Computed values

formula & space group & system & method & remark & result & observed \\
\hline
Ge2 Hf1 O6 & P-31m & - & DFT (r2SCAN) & - & density 7.50 g/cm³; energy above competing phases 28 meV/atom; cohesive energy 5.93 eV/atom & - \\
Al1 C1 Hf1 W1 & P-6m2 & - & SCAN & doubtful: it includes the strain energy of another functional's geometry & formation energy -0.37 eV/atom & - \\
B1 Ga1 P2 & P-4m2 & in the GaBAs$_2$ lattice & DFT-PBEsol & doubtful & mean electronic relative permittivity 11.57; long-wavelength refractive index (mean over directions) 3.401 & - \\
Pt1 Tl1 & P6$_3$/mmc & - & DFT (r2SCAN) & - & magnetic moment 0.00 μB/atom & - \\
Cu2 Mg1 S4 Si1 & Pmn2$_1$ & - & DFT-PBE & - & shear modulus 29 GPa; Young's modulus 77 GPa & - \\
cadmium(II) hydroxide & P-3m1 & - & hybrid DFT (HSE06) & - & theoretical least direct gap 3.78 eV & - \\
ordered Ga$_{0.5}$Al$_{0.5}$P & P-4m2 & - & DFT-PBEsol & - & hole mass (harmonic mean over directions) 0.287 m_e; shear modulus (Hill average) 49.18 GPa; Young's modulus (Hill average) 123.9 GPa; elastic constant C11 160.8 GPa; elastic constant C12 33.48 GPa & - \\
Ag1 Se1 Tl1 & Pnma & - & hybrid DFT (HSE06) & - & volume 25.1 Å³/atom & volume 25.11 Å³/atom (diffraction) \\
Bi1 Sb1 Se4 Sn1 & R3m & isolated sheet, 2 layers thick & DFT (LDA) & - & cleavage energy 0.28 J/m2 & - \\
Fe(SO4)F & C2/c & start: r²SCAN & G0W0@r2SCAN & - & band gap by G0W0 from r2SCAN 4.22 eV; least direct gap within one spin by G0W0 from r2SCAN 4.24 eV; splitting of the conduction edge between the spins by G0W0 from r2SCAN 0.00 eV; splitting of the valence edge between the spins by G0W0 from r2SCAN 0.00 eV & - \\
magnesium germanium nitride & P3m1 & (0001) plane strained biaxially by -0.75% & r2SCAN+D3(BJ) & - & energy relative to the unstrained cell 1.536 meV/atom; mean in-plane stress, positive in tension -2.734 GPa & - \\
Cr1 K1 O6 V1 & P2$_1$ & - & r2SCAN+rVV10 & - & magnetic moment 0.00 μB/atom & - \\
Cu2Zr2Te5 & C2/m & no spin & DFT (r2SCAN) & - & formation energy -0.70 eV/atom & - \\
Pa4 S4 Se1 V1 & R3m & - & DFT (r2SCAN) & - & density 9.49 g/cm³; energy above competing phases 56 meV/atom; cohesive energy 5.99 eV/atom; states at Fermi level 1.13 per eV per atom & - \\
Ba1 I3 K1 & Pnma & temperature: 300 & Boltzmann equation in PET-MAD, on a structure that the potential relaxed and DFT didn't & - & share of the lattice thermal conductivity that is tunnelling between modes at 300 K by the Boltzmann equation in a learned potential 27 %; share of the heat-carrying phonons' scattering that is by four-phonon collisions at 300 K by the Boltzmann equation in a learned potential 11 %; free path beyond which half of the heat is carried at 300 K by the Boltzmann equation in a learned potential 9.8 nm & - \\
boron nitride & F-43m & (001) plane strained biaxially by -4.5% & DFT-PBE & - & lowest optical phonon at the zone centre (negative if imaginary) 1128 cm⁻¹ & - \\
H3 O9 P3 Sc2 & P6$_3$/m & - & DFT (r2SCAN) & - & theoretical least direct gap 5.35 eV & - \\
CsCl-type thallous bromide & - & - & DFT-PBE & - & density 7.09 g/cm³; energy above competing phases 45 meV/atom; cohesive energy 2.53 eV/atom & density 7.462 g/cm³, cohesive energy 2.4 eV per atom \\
F1 I3 Na4 & Pm-3m & - & DFT-PBEsol & doubtful: the cell and its end members may not have kept one structure & energy of mixing from NaI and NaF in the Fm-3m structure 191.4 meV/atom & - \\
K2PtAs2 & Cmcm & - & hybrid DFT (HSE06) & - & theoretical band gap 0.87 eV & - \\
kusachiite (copper bismuthate) & - & - & r2SCAN+rVV10 & - & density 8.79 g/cm³; energy above competing phases -25 meV/atom; cohesive energy 4.16 eV/atom & density 8.64 g/cm³ (kusachiite, X-ray density) \\
Co1 Cu2 Ga6 & I4/mmm & - & DFT (r2SCAN) & - & bulk modulus 106 GPa & - \\
wurtzite beryllia & P6$_3$mc & - & GW (G0W0@PBE) & - & theoretical smallest direct gap 10.40 eV & band gap 10.6 eV \\
Li2SiAs2 & Fdd2 & - & DFT (r2SCAN) & - & density 3.27 g/cm³; cohesive energy 3.21 eV/atom & - \\
NaScSi2O6 & C2/c & - & DFT (r2SCAN) & - & magnetic moment 0.00 μB/atom & - \\
Pd3I4Cl2 & I4122 & - & DFT-PBE & - & density 1.99 g/cm³; energy above competing phases 13 meV/atom; cohesive energy 2.47 eV/atom & - \\
KTiS2 & P-3m1 & - & DFT (r2SCAN) & - & density of states within about 0.2 eV of the Fermi level 0.730 states/eV per atom; mean Fermi velocity 2.619 10⁵ m/s; shear modulus (Hill average) 37.11 GPa; Young's modulus (Hill average) 92.61 GPa; elastic constant C11 107.4 GPa; elastic constant C12 34.94 GPa & - \\
ordered Hg$_{0.5}$Cd$_{0.5}$Te & P-4m2 & - & PET-OMAD-S (machine-learned potential) & - & volume 34.4 Å³/atom & - \\
Cd1 Hg1 Te3 Zn1 & Cm & - & GLLB-SC & - & hole mass (harmonic mean over directions) 0.103 m_e & - \\
BaCo4Se4 & I4/m & double counting: fixed, kelvin: 600 & PBEsol+DMFT at 600 K with a fixed double counting & - & magnetic ions' share of the states at the poorer edge of the gap by DMFT, taken as 0 if there is no gap or a wide band sets it 0.0 % & - \\
Ca1 Mg1 Se1 Te1 & R3m & - & PBE0@PBE & - & theoretical smallest direct gap 3.282 eV & - \\
Li2GeTeO6 & C2 & - & DFT (r2SCAN) & - & shear modulus 43 GPa; Young's modulus 112 GPa & - \\